{"compound": "VLiS₃", "space_group": "Cm, No. 8", "method": "r²SCANh", "calculated smallest direct gap [eV]": 1.963}
{"compound": "strontium tellurate", "space_group": "Pbcn, No. 60", "method": "HISS", "calculated smallest direct gap [eV]": 5.417}
{"compound": "hexagonal LiO", "space_group": "P63/mmc", "system": "+0.8% biaxial strain in the (10-10) plane", "method": "r²SCAN", "calculated smallest direct gap [eV]": 2.713, "observed": "unstrained LiO (P63/mmc): optical gap = 3.0 eV (powder, 295 K, UV/Vis diffuse reflectance)"}
{"compound": "HP-bismuth oxide", "space_group": "P31c, No. 159", "system": "(0001) biaxial strain, ε = -0.8%", "method": "r²SCAN0+SOC", "calculated smallest direct gap [eV]": 3.694, "energy relative to the unstrained cell [meV/atom]": 0.769, "mean in-plane stress, positive in tension [GPa]": -0.948, "observed": "unstrained Bi2O3 (β, tetragonal, P-421c): band gap = 2.58 eV"}
{"compound": "GaInSe₂", "space_group": "Pmn2₁, No. 31", "method": "mBEEF", "calculated smallest direct gap [eV]": 1.613}
{"compound": "lutetium pyrosilicate", "space_group": "C2/m, No. 12", "system": "(100) biaxial strain, ε = +3%", "method": "r²SCAN+D4", "calculated smallest direct gap [eV]": 5.225, "observed": "unstrained Lu2Si2O7 (C2/m): optical gap = 7.15 eV (10 K, exciton peak in synchrotron VUV luminescence excitation)"}
{"compound": "Sn₂CsF₅", "space_group": "I4/mmm, No. 139", "method": "WC", "calculated smallest direct gap [eV]": 3.014}
{"compound": "BeCsBrCl₂", "space_group": "Cc, No. 9", "system": "uniaxial ε_[100] = +2.4%, ε⊥ = 0", "method": "r²SCANh", "calculated smallest direct gap [eV]": 6.479}